{"formula": "Ta5WMo4", "sg": "P4/mmm", "xc": "EAM (force field)", "remark": "without LO-TO splitting", "highest zone-center phonon frequency [cm⁻¹]": 219}
{"formula": "SmZrF7", "sg": "P21/c", "xc": "DFT (r2SCAN)", "remark": "without LO-TO splitting", "highest zone-center phonon frequency [cm⁻¹]": 633}
{"formula": "FeNbNiSi2", "sg": "I-4m2, No. 119", "xc": "hybrid DFT (HSE06)", "remark": "without LO-TO splitting", "highest zone-center phonon frequency [cm⁻¹]": 555}
{"formula": "C3Ca3N3Rh", "sg": "P6_3/m, No. 176", "xc": "DFT (r2SCAN)", "remark": "without LO-TO splitting", "highest zone-center phonon frequency [cm⁻¹]": 1811}
{"formula": "InLa", "sg": "Cmcm, No. 63", "xc": "SG4", "remark": "without LO-TO splitting", "highest zone-center phonon frequency [cm⁻¹]": 155}
{"formula": "Mn2FeSn", "sg": "F-43m", "xc": "DFT (r2SCAN)", "remark": "without LO-TO splitting", "highest zone-center phonon frequency [cm⁻¹]": 171}
{"formula": "ordered Cd0.8Hg0.2Se0.2Te0.8", "sg": "I-4, No. 82", "xc": "hybrid DFT (HSE06)", "remark": "without LO-TO splitting", "highest zone-center phonon frequency [cm⁻¹]": 169}
{"formula": "CO2", "sg": "Pbcn, No. 60", "case": "-0.75% biaxial strain in the (100) plane", "experiment": "CO2 (alpha-CO2 (cubic), Pa-3): highest zone-centre phonon = 2344 cm⁻¹ (film, 65 K, infrared transmission spectroscopy)", "xc": "PET-MAD-S 1.6+D3(BJ) (machine-learned potential)", "remark": "without LO-TO splitting", "highest zone-center phonon frequency [cm⁻¹]": 2320}
{"formula": "Ba2S5ScY", "sg": "Cmc2_1, No. 36", "xc": "r2SCAN+rVV10", "remark": "without LO-TO splitting", "highest zone-center phonon frequency [cm⁻¹]": 408}
{"formula": "BLaNNi", "sg": "P4/nmm, No. 129", "xc": "DFT (r2SCAN)", "remark": "without LO-TO splitting", "highest zone-center phonon frequency [cm⁻¹]": 985}
{"formula": "Au4In3Sb2Sn3", "sg": "R3m, No. 160", "xc": "PET-OMAD-S (machine-learned potential)", "remark": "without LO-TO splitting", "highest zone-center phonon frequency [cm⁻¹]": 128}
{"formula": "Al2CuGaLa", "sg": "I4mm, No. 107", "case": "-1.5% biaxial strain in the (001) plane", "xc": "DFT (r2SCAN)", "remark": "without LO-TO splitting", "highest zone-center phonon frequency [cm⁻¹]": 295}